Formula	Space group	Case	Functional	Remark	Result	experiment
Y2CdGe2	P4/mbm	neutral germanium vacancy, germanium-rich environment	r2SCAN	-	formation energy before geometry optimization 2.05 eV	-
LaPtGa2Si	I4mm	-	r2SCAN	-	unscreened free-electron (Drude) plasma energy 4.24 eV; minimum unscreened plasma energy over polarizations 4.13 eV; lowest plasmon excitation energy 14.41 eV; solar absorptance at zero transmittance 42 %; T_lum (film thickness 10 nm) 22 %; spectral extent of optical hyperbolicity 0.00 eV	-
Fr2MoF6	I4/mmm	-	r2SCAN+U	-	site-resolved magnetic moment (Mo) 1.09 μB	-
Li6NBr3	Ibca	-	r2SCAN	-	E_hull 8 meV per atom; cohesive energy 3.06 eV per atom; mass density 2.65 g cm⁻³	-
CsCrP2Se4S3	C2	-	r2SCAN+rVV10	-	average net Bader charge per Cs atom 0.84 e; average net Bader charge per Cr atom 1.32 e; average net Bader charge per P atom 0.98 e; average net Bader charge per Se atom -0.46 e; average net Bader charge per S atom -0.76 e	-
Ti8Sn2Bi	C2/m	-	r2SCAN	-	3d-projected local density of states at the Fermi level per eV per titanium atom 0.83; 5s-projected local density of states at the Fermi level per eV per tin atom 0.008; 5p-projected local density of states at the Fermi level per eV per tin atom 0.14; 6s-projected local density of states at the Fermi level per eV per bismuth atom 0.009; 6p-projected local density of states at the Fermi level per eV per bismuth atom 0.055	-
Cs2Tb6N2Te7	C2/m	-	r2SCAN+rVV10	-	5p orbital population per Cs atom (occupied states) 6.0; normalized first moment of the occupied Cs 5p projected density of states about the VBM -8.83 eV; 5d orbital population per Tb atom (occupied states) 1.8; normalized first moment of the occupied Tb 5d projected density of states about the VBM -2.52 eV; 2p orbital population per N atom (occupied states) 4.0; normalized first moment of the occupied N 2p projected density of states about the VBM -2.23 eV	-
AgCu2Al	Pm	uniaxial strain ∥ [010]: +1.2%	EAM (force field)	-	V/N 14.7 Å3/atom	-
Fe3Si	Immm	-	r2SCAN	-	smallest iron–iron separation d_min 2.44 Å; shortest Fe–Si bond length 2.46 Å	-
Fe3Al2B2	Cmmm	(1 0 0)-oriented surface, 4.3 Å slab	HSE12	-	magnetization M 1.16 μB per atom	-
antifluorite Na2O	-	-	r2SCAN	-	magnetization M 0.00 μB per atom	-
Gd2GeCl2	P-3m1	for T = 600 K	r2SCAN+rVV10	-	lattice thermal conductivity 2.8 W m⁻¹ K⁻¹; lattice thermal conductivity without isotope scattering 2.8 W m⁻¹ K⁻¹; phonon thermal conductivity κph in grains of size 100 nm 2.2 W m⁻¹ K⁻¹; phononic thermal diffusivity 1.8 mm²/s; CV per unit volume 1.53 MJ/(m³ K); heat-capacity-weighted anharmonic phonon linewidth as a percentage of frequency 2.6	-
Cr(BF4)F2	P21/m	-	r2SCAN+U	-	formation enthalpy -2.98 eV per atom	-
C9H10ClCuNO3P	P-1	-	r2SCAN+rVV10	-	Cu quadrupolar coupling magnitude 24.9 MHz; maximum copper nuclear quadrupole resonance (NQR) frequency 13.1 MHz; EFG tensor eigenvalue Vzz for P -7.53 ×10²¹ V/m²; P quadrupolar asymmetry parameter ηQ 0.24; EFG tensor eigenvalue Vzz for Cl -4.73 ×10²¹ V/m²; Cl quadrupolar asymmetry parameter ηQ 0.39	-
SrCaZnSbAs	Cmc21	-	r2SCAN+rVV10	-	As quadrupolar coupling magnitude 86.7 MHz; maximum arsenic nuclear quadrupole resonance (NQR) frequency 45.8 MHz	-
La2TaON3	Immm	-	r2SCAN	-	electron effective mass mn* (density of states) 1.1 m₀; Nc at room temperature 2.9e+19 per cm³; spacing of the two lowest CBs 0.59 eV; effective mass (holes) 0.83 m₀; valence-band density-of-states effective mass 1.8 m₀; valence-band effective DOS at room temperature 5.9e+19 per cm³	-
ZnO	P42/mnm	-	r2SCAN	-	EFG tensor eigenvalue Vzz for Zn 4.62 ×10²¹ V/m²; Zn quadrupolar asymmetry parameter ηQ 0.18; Zn quadrupolar coupling magnitude 13.6 MHz; maximum zinc nuclear quadrupole resonance (NQR) frequency 4.06 MHz; EFG tensor eigenvalue Vzz for O -1.35 ×10²¹ V/m²; O quadrupolar asymmetry parameter ηQ 0.64	ZnO (P63mc): quadrupole coupling = 2.406 MHz (for Zn, for ⁶⁷Zn, at 296 K, by nuclear magnetic resonance, on a single crystal)
Mg2Sc2Li	I4/mmm	-	LAK	doubtful: the average over energy may be far from the value at the Fermi level itself, and can even change the other way	N(E) within ~0.2 eV of EF 0.783 states/eV per atom	-
Mg11InSe8S4	P1	(0 0 1)-oriented surface	r2SCAN	-	surface energy 0.54 J/m^2	-
LaCeO2I2	P4mm	-	r2SCAN+rVV10	-	5d orbital population per La atom (occupied states) 1.3; normalized first moment of the occupied La 5d projected density of states about the VBM -4.87 eV; 4f orbital population per La atom (occupied states) 0.2; normalized first moment of the occupied La 4f projected density of states about the VBM -4.04 eV; 5d orbital population per Ce atom (occupied states) 1.2; normalized first moment of the occupied Ce 5d projected density of states about the VBM -4.85 eV	-
Pt4Ni5	I4/mmm	under biaxial strain of -0.8% in the (001) plane	PBEsol	-	unit-cell parameter a 7.742 Å; c 3.752 Å; mass density 15.86 g cm⁻³; average distance from each atom to its closest neighbor 2.492 Å; d_min(Pt–first shell) 2.481 Å; maximum first-shell bond length around platinum 2.781 Å	-
Si3N4 (10-10) (P63/m) with a LaSe (100) (Fm-3m) overlayer	-	-	r2SCAN+rVV10	this method failed a lab check: work of separation	work of separation 2.12 J/m^2	-
Ag4Zn8Al	Pmm2	-	r2SCAN	-	4d-projected local density of states at the Fermi level per eV per silver atom 0.037; 3d-projected local density of states at the Fermi level per eV per zinc atom 0.005; 3p-projected local density of states at the Fermi level per eV per aluminum atom 0.33	-
TlGaSe2	C2/c	-	r2SCAN+rVV10	-	V/N 28.2 Å3/atom	TlGaSe2 (I4/mcm): volume = 26.01 Å³/atom (diffraction)
TiIr2O7	P2	-	r2SCAN+rVV10	-	V/N 11.1 Å3/atom	-
Sc4Pd3Al	P4/mmm	-	r2SCAN	-	elastic constant C11 151 GPa; elastic constant C12 85.0 GPa; elastic constant C13 88.2 GPa; elastic constant C33 131 GPa; elastic constant C44 50.3 GPa; elastic constant C66 56.1 GPa	-
V3C2	R-3c	-	r2SCAN	-	compression modulus 274 GPa	-
weberite-type Ag2ZnAlF7	-	-	r2SCAN	-	Al quadrupolar coupling magnitude 1.48 MHz; maximum aluminum nuclear quadrupole resonance (NQR) frequency 0.440 MHz	-
Ba2PdAuP2	P-6m2	-	r2SCAN+rVV10	-	electronic density of states N(EF) with SO coupling 0.20 per eV per atom	-
ErPtAs	P63/mmc	-	r2SCAN	-	interband part of Im ε(ω) at a photon energy of 0.5 eV 9.9; interband part of Im ε(ω) at a photon energy of 0.75 eV 36; interband part of Im ε(ω) at a photon energy of 1 eV 25; interband part of Im ε(ω) at a photon energy of 1.25 eV 18; interband part of Im ε(ω) at a photon energy of 1.5 eV 19; interband part of Im ε(ω) at a photon energy of 2 eV 14	-
ZrTiSbP	P-3m1	-	r2SCAN	-	compression modulus 120 GPa	-
Mg2Pt2In	Immm	-	r2SCAN	-	interband part of Im ε(ω) at a photon energy of 3 eV 13; interband part of Im ε(ω) at a photon energy of 5 eV 6.3	-